{"compound": "Cu2ZnGeTe3Se", "space_group": "P1", "method": "DFT-r2SCAN", "remark": "doubtful: the gap is so narrow that the bands may be crossed or inverted", "computed band gap E_g [eV]": 0.07}
{"compound": "monoclinic LiTl2NpSe4", "space_group": "P2/m, No. 10", "method": "r2SCAN+rVV10", "energy above hull (E_hull) [meV atom⁻¹]": 75, "atomization energy per atom [eV per atom]": 3.76, "crystal density [g/cm^3]": 7.52, "heat of formation with spin-orbit effects included [eV per atom]": -0.978}
{"compound": "amorphous silicon zinc oxide (Zn/(Si+Zn) = 0.17)", "method": "r2SCAN+rVV10", "remark": "a learned potential made the glass; the cells have voids", "minimum thermal conductivity at 300 K (Cahill-Pohl model) [W/m·K]": 0.96, "high-temperature minimum thermal conductivity (Cahill model) [W/m·K]": 1.1, "longitudinal speed of sound [km s⁻¹]": 5.30, "v_T [km s⁻¹]": 3.17}
{"compound": "ε-indium monoselenide", "space_group": "P-6m2, No. 187", "system": "chromium substituting for selenium (site 1 of 2), 1 in 16", "method": "PBEsol+DMFT", "long-time d-shell moment in the paramagnet (maximum over sites) [μB]": 4.608, "maximum instantaneous local moment of a d shell [μB]": 4.655}
{"compound": "tetragonal Hf3TiZn2", "space_group": "P4/mmm, No. 123", "method": "DFT-r2SCAN", "plasma energy ħω_p [eV]": 2.50, "root-mean-square Fermi velocity [×10⁵ m/s]": 2.70, "resistivity–mean free path product (ρλ) [×10⁻¹⁶ Ω m²]": 22.7, "lowest plasma frequency ω_p [eV]": 1.70, "largest intraband plasma frequency [eV]": 2.81, "resistivity scaling figure of merit ρλ for the best axis [×10⁻¹⁶ Ω m²]": 18.4}
{"compound": "calcite-type magnesium carbonate", "system": "oxygen self-interstitial", "method": "DD-RSH-CAM", "(0/+) defect level above the top of the valence band [eV]": 2.54, "(0/+) defect level below the bottom of the conduction band [eV]": 7.61, "(2-/0) defect level above the top of the valence band [eV]": 5.60, "(2-/0) defect level below the bottom of the conduction band [eV]": 4.55}
{"compound": "monoclinic GeSiC3", "space_group": "Cm, No. 8", "system": "neutral missing germanium atom (site 1 of 2), 50-atom cell", "method": "r2SCAN+SOC", "N(E) within ~0.4 eV of E_F [states/eV per atom]": 0.112}
{"compound": "matlockite-type barium fluoride chloride", "space_group": "P4/nmm, No. 129", "method": "DFT-PBEsol", "c33 [GPa]": 67.3, "c44 [GPa]": 20.5, "c66 [GPa]": 24.3, "measured": "C33 65.6 GPa (sound velocities), C44 20.4 GPa (sound velocities), C66 23.8 GPa (sound velocities)"}
{"compound": "chalcopyrite CdGeAs2", "space_group": "I-42d", "method": "DFT-r2SCAN", "median of the energy distribution of optical transitions [eV]": 3.092}
{"compound": "orthorhombic Ta3Mo5", "space_group": "Immm, No. 71", "method": "optB86b-vdW", "formation energy [eV per atom]": -0.18}
{"compound": "orthorhombic CrMoO4", "space_group": "Cmmm, No. 65", "method": "r2SCAN+U", "remark": "has imaginary modes", "most imaginary phonon frequency [1/cm]": -44}
{"compound": "orthorhombic In2TiO5 (indium titanate)", "space_group": "Pnma, No. 62", "system": "magnesium substituting for indium, site 4c at 0.17 0.25 0.74", "method": "r2SCAN with HSE06 band edges", "no. of unpaired e⁻ (charge +2)": 1, "no. of unpaired e⁻ (charge -1)": 0.00}